Calculated properties

Ru7Pd5As36 (P-3) by r2SCAN, quasi-harmonic to first order, at constant pressure, with the electrons' part, if any -> heat capacity at constant pressure at 300 K by r2SCAN 1128 J/(mol K)
Mn3B4 (#71) by r2SCAN, quasi-harmonic to first order, at constant pressure, with the electrons' part, if any -> heat capacity at constant pressure at 300 K by r2SCAN 121.1 J/(mol K)
LiLa2LuSi2O8F2 (P21) by r2SCAN, quasi-harmonic to first order, at constant pressure, with the electrons' part, if any -> heat capacity at constant pressure at 300 K by r2SCAN 298 J/(mol K)
zinc-blende AlAs (F-43m) by r2SCAN, quasi-harmonic to first order, at constant pressure, with the electrons' part, if any -> heat capacity at constant pressure at 300 K by r2SCAN 44.0 J/(mol K); vs measured: heat capacity = 45.8 J/(mol K) (300 K)
Hf8Ti3Ta5Al12 (#35) by r2SCAN, quasi-harmonic to first order, at constant pressure, with the electrons' part, if any -> heat capacity at constant pressure at 300 K by r2SCAN 650 J/(mol K)
Y4TlS2 (#63) by r2SCAN, quasi-harmonic to first order, at constant pressure, with the electrons' part, if any -> heat capacity at constant pressure at 300 K by r2SCAN 169.4 J/(mol K)
MgSnP2 (#122) by r2SCAN, quasi-harmonic to first order, at constant pressure, with the electrons' part, if any -> heat capacity at constant pressure at 300 K by r2SCAN 88.8 J/(mol K)
Ca2Hf7O16 (#148) by r2SCAN, quasi-harmonic to first order, at constant pressure, with the electrons' part, if any -> heat capacity at constant pressure at 300 K by r2SCAN 490 J/(mol K)
Li2Ni5TiO8 (Immm) by r2SCAN, quasi-harmonic to first order, at constant pressure, with the electrons' part, if any -> heat capacity at constant pressure at 300 K by r2SCAN 323 J/(mol K)
Sc3Al5O12 (#230) by r2SCAN, quasi-harmonic to first order, at constant pressure, with the electrons' part, if any -> heat capacity at constant pressure at 300 K by r2SCAN 346 J/(mol K)
ordered Ge0.1875Si0.8125 (#1) by r2SCAN, quasi-harmonic to first order, at constant pressure, with the electrons' part, if any -> heat capacity at constant pressure at 300 K by r2SCAN 20.4 J/(mol K)
CrBO3 (R-3c) by r2SCAN, quasi-harmonic to first order, at constant pressure, with the electrons' part, if any -> heat capacity at constant pressure at 300 K by r2SCAN 74.0 J/(mol K)